First-principles data

Compound  Space group  Method  Result  lab value
NaLi5Bi2  P3m1  PET-OMat-S+D3(BJ) (machine-learned potential)  minimum optical phonon frequency ω_min at the Γ point (imaginary modes negative) 37.41 cm-1  -
KBe2F5  P-3  r2SCAN meta-GGA  mass density 2.50 g/cc; formation energy with respect to competing phases 48 meV atom⁻¹; E_coh 4.99 eV atom⁻¹  -
half-Heusler MgPtSb  -  r2SCAN meta-GGA  smallest principal plasma frequency ħω_p 6.26 eV; solar absorptance of a flat surface 40 %; −Re(ε)/Im(ε) at a wavelength of 300 nm 0.00; R(300 nm) 39 %; visible light transmission (VLT) at 10 nm film thickness 73 %  -
Ni2Ru3Be4P  R-3m  r2SCAN meta-GGA  mass density 7.84 g/cc; formation energy with respect to competing phases 111 meV atom⁻¹; E_coh 5.05 eV atom⁻¹; N(EF) 0.36 per eV per atom  -
monoclinic CaGa2O4  -  r2SCAN meta-GGA  mass density 4.37 g/cc; formation energy with respect to competing phases 1 meV atom⁻¹; E_coh 5.19 eV atom⁻¹  -
Sc3Ni3Ga2Si  P-62m  r2SCAN meta-GGA  volume per atom 15.2 Å^3/atom  -
NbIrSi  F-43m  r²SCAN+rVV10  G 93 GPa; Young's modulus E 245 GPa  -
pyr-FeF3  -  r²SCAN+U  largest atomic magnetic moment 4.10 μ_B; net magnetization 0.00 T; E(lowest non-FM order) − E(FM) -84 meV per magnetic atom  ordered moment 3.32 μB (for Fe, by neutron scattering); FeF3 (R-3c): saturation magnetisation 0.004 T (300 K, weak net moment of antiferromagnet)